Compound; Space group; Case; Theory; Volume [Å³ per atom]; measured
Zn2BaSi2; Imm2, no. 44; -; PET-MAD-S 1.6 (machine-learned potential); 20.4; -
Os4Ta5Gd; P4/m, no. 83; -; r²SCAN; 17.0; -
AlAs; -; -; MACE-MPA-0 (machine-learned potential); 23.4; volume = 22.67 Å³/atom (diffraction)
GaTeI; Pnma, no. 62; -; r²SCAN+rVV10; 34.9; -
CoMnO4H; P2_1/m, no. 11; -; r²SCAN; 7.8; -
Mn3NiLi2O8; R-3m, no. 166; -; r²SCAN+U; 9.8; -
AlBN2; R3m, no. 160; (11-20) in-plane biaxial strain of -2%; PET-OMAD-S (machine-learned potential); 8.0; -
LiBaSb; P63/mmc; -; HSE; 31.8; volume = 31.22 Å³/atom (293 K, diffraction)
Li3H2F; Cmcm; -; r²SCAN; 9.4; -
RhPt2O6; Pnnm, no. 58; -; r²SCAN; 10.6; -
NaCl-type ZnTe; -; -; GGA-PBE; 23.8; ZnTe (F-43m): volume = 28.22 Å³/atom (diffraction)
SnCd2SiAs4; I-4, no. 82; -; r²SCAN+rVV10; 25.8; -
AuKCs2O; Cmcm, no. 63; -; r²SCAN+rVV10; 33.3; -
NbRuCa2O6; P4/mmm, no. 123; P = 1.5 GPa; PET-OMat-S (machine-learned potential); 12.5; -
ZnSe; -; +1% uniaxial deformation along [001]; Stillinger-Weber (force field); 22.8; unstrained ZnSe (F-43m): volume = 22.76 Å³/atom (diffraction)
CuF2; Pbca, no. 61; -; r²SCAN+D4; 10.8; CuF2 (P21/c): volume = 11.45 Å³/atom (diffraction)